RbLaO2 in R-3m / r2SCAN / formation energy -2.83 eV/atom
Mg3TlN in Pm-3m / LDA / formation energy -0.51 eV/atom
hexagonal intermetallic CuNiSn in P-62m, #189 / MACE-MPA-0 (machine-learned potential) / formation energy 0.03 eV/atom
monoclinic YC3N5 in P2_1/m, #11 / r2SCAN+rVV10 / formation energy -0.52 eV/atom
BaNd2Ti3O10 in P21/m / PBE0 (remark: it relaxed far from the starting structure) / formation energy -3.41 eV/atom
Li3AgCl4 in R3m / PBEsol / formation energy -1.49 eV/atom
trigonal V3S2Se4 in P3m1, #156 / LDA (remark: doubtful: it includes the strain energy of another functional's geometry) / formation energy -0.80 eV/atom
monoclinic CuSeO3 in P2_1/m, #11 / PBEsol / formation energy -0.51 eV/atom [experiment: CuSeO3 (phase not stated): formation enthalpy -386.9 kJ/mol, or -0.80199 eV/atom (single crystal, 298.15 K, solution calorimetry)]
tetragonal intermetallic MnPdCu2 in P4/mmm, #123 / r2SCAN / formation energy -0.21 eV/atom
orthorhombic intermetallic Rh2Ir in Cmcm, #63 / r2SCAN / formation energy -0.02 eV/atom
orthorhombic Zn3Cs4As2S2 in Cccm, #66 / HSE06+D3 / formation energy -0.87 eV/atom
orthorhombic intermetallic FeNi5Pt8In2 in Fmmm, #69 / MACE-MPA-0 (machine-learned potential) / formation energy -0.21 eV/atom
hexagonal intermetallic Ti3IrGa5 in P-62m, #189 / LDA / formation energy -0.55 eV/atom
AgPdF6 in Cc / r2SCAN / formation energy -1.41 eV/atom
tetragonal barium lutetium uranium oxide (Ba2LuUO6) in I4/m, #87 / r2SCAN+U / formation energy -3.61 eV/atom
M'-type TaYO4 / RPBE / formation energy -3.09 eV/atom [experiment: formation enthalpy -2067 kJ/mol, or -3.571 eV/atom (M' monoclinic, powder, 298 K, oxide melt solution calorimetry with literature oxide enthalpies)]
PtSn3O5 in C2/c / r2SCAN+rVV10 / formation energy -1.65 eV/atom
monoclinic barium strontium antimonide (Ba5SrSb4) in C2/m, #12 / r2SCAN+rVV10 / formation energy -1.21 eV/atom
Sc2HfZrN4 in P4/mmm, 1 + 1 superlattice / optB88-vdW (remark: doubtful: it includes the strain energy of another functional's geometry) / formation energy -2.37 eV/atom
monoclinic vanadium molybdenum gallium carbide (V2Mo4Ga3C3) in C2/c, #15 / r2SCAN / formation energy -0.28 eV/atom
trigonal strontium chromium titanium oxide (Sr3CrTi2O9) in P-3m1, #164 / r2SCAN / formation energy -3.19 eV/atom
tetragonal In3P2As in P-4m2, #115, P-4m2 configuration, 22% heteroatomic pairs / PET-OMAD-S (machine-learned potential) / formation energy -0.20 eV/atom
tetragonal lithium copper tantalum selenide (LiCu2TaSe4) in P-42m, #111 / WC / formation energy -0.57 eV/atom
triclinic lutetium hafnium oxide (Lu4Hf3O12) in P-1, #2 / r2SCAN+rVV10 / formation energy -3.91 eV/atom